We ran r²SCAN on Mn3Co4Ge in P4/mmm and found that its calculated band gap is 0.00 eV.
We ran HSE06 on monoclinic Bi2 Gd3 O8 in Cm, no. 8 and found that its calculated band gap is 0.69 eV.
We ran PBEsol on tetragonal Ga5 Ir1 Zr1 in P4/mmm, no. 123 (+2% biaxial strain in the (001) plane) and found that its calculated band gap is 0.00 eV.
When rhombohedral ordered MgS0.5Te0.5 in R3m, no. 160 is calculated with r²SCAN, the calculated band gap is 2.08 eV.
We ran HSE06 on orthorhombic ordered ScTe0.25Se0.75 in Pmmm, no. 47 and found that its calculated band gap is 0.00 eV.
We ran HSE06 on monoclinic Ge1 Rb1 S3 Tl1 in C2/m, no. 12 and found that its calculated band gap is 2.55 eV.
We ran r²SCAN+rVV10 on monoclinic C2 Cl9 Gd5 in P21/c, no. 14 and found that its calculated band gap is 0.79 eV.
When scheelite-type SrMoO4 (+0.75% biaxial strain in the (001) plane) is calculated with HSE06, the calculated band gap is 5.25 eV.
When tetragonal Ga1 Nb2 in I4/mmm, no. 139 is calculated with PBEsol, the calculated band gap is 0.00 eV.
We ran HSE06 on orthorhombic ordered Mg0.75Cd0.25O in Cmmm, no. 65 and found that its calculated band gap is 4.02 eV.
We ran r²SCAN on KCuZrS3 in Cmcm and found that its calculated band gap is 0.86 eV. In experiments on it, the optical gap is 1.4 eV (at an unstated temperature, by diffuse reflectance, on a powder).
We ran HSE06 on cubic Lu1 Np1 O6 Ra2 in Fm-3m, no. 225 and found that its calculated band gap is 3.05 eV.
When triclinic Cl1 H3 I1 N1 Sn1 in P-1, no. 2 is calculated with HSE06, the calculated band gap is 3.54 eV.
When tetragonal ordered Hf2Ge0.5Si0.5 in I422, no. 97 is calculated with SCAN+rVV10, the calculated band gap is 0.00 eV.
When tetragonal Fe2 Ti3 Zn1 in P4/mmm, no. 123 (at 7.5 GPa) is calculated with HSE06, the calculated band gap is 0.00 eV.
We ran PBEsol on hexagonal S1 Sc1 Se1 Tl1 in P-6m2, no. 187 and found that its calculated band gap is 0.58 eV.
We ran HSE06 on trigonal Cl6 Ni1 Sn1 in P-31c, no. 163 and found that its calculated band gap is 4.18 eV.
When rhombohedral ordered GaAs0.4Sb0.6 in R3m, no. 160 (+1.5% biaxial strain in the (0001) plane) is calculated with r²SCAN+D3(BJ), the calculated band gap is 0.00 eV.
We ran r²SCAN+rVV10 on MgInNpCl6 in P-31c and found that its calculated band gap is 1.96 eV.
When Al3BC3 in P-3c1 is calculated with r²SCAN, the calculated band gap is 2.11 eV.
When monoclinic MnF3·3H2O in P21/c, no. 14 is calculated with HSE06, the calculated band gap is 3.42 eV.
When triclinic ordered CuIn0.5Al0.5Se0.5S1.5 in P1, no. 1 is calculated with DD-RSH-CAM with spin-orbit coupling, the calculated band gap is 2.49 eV.
We ran HSE06 on a random alloy of MgV1.5Al0.5O4 in I41/a and found that its calculated band gap is 2.89 eV.
We ran TM on tetragonal Ag3 Cu1 in I4/mmm, no. 139 and found that its calculated band gap is 0.00 eV.
We ran r²SCAN on monoclinic Hf1 O6 Pu1 Sr2 in C2/m, no. 12 and found that its calculated band gap is 1.17 eV.
We ran HSE06 on hexagonal Ni1 Pd5 in P-62m, no. 189 and found that its calculated band gap is 0.00 eV.
When orthorhombic Ba2 In1 Sm1 Te5 in Cmc21, no. 36 (on the r2SCAN+rVV10 structure) is calculated with G0W0 from HSE06 (remark: 4f levels left out), the calculated band gap is 1.83 eV.
When Ru2O5 in C2/m is calculated with GW (G0W0 from r²SCAN), the calculated band gap is 0.74 eV.
We ran HSE06 on ZnGa2Se2S2 in C2 and found that its calculated band gap is 2.85 eV.
We ran HSE06 on A15 W(110) surface (11.6 Å film) and found that its calculated band gap is 0.00 eV. Measurements on bulk W (β, Pm-3n) find a band gap of 0 eV (a metal, no gap).
We ran GW (G0W0 from r²SCAN) on trigonal Cd1 Mg2 O3 in P-3m1, no. 164 (at 4 GPa) and found that its calculated band gap is 4.22 eV.
We ran HSE06 on monoclinic Br2 Cl2 K2 Sr1 in C2/m, no. 12 and found that its calculated band gap is 5.69 eV.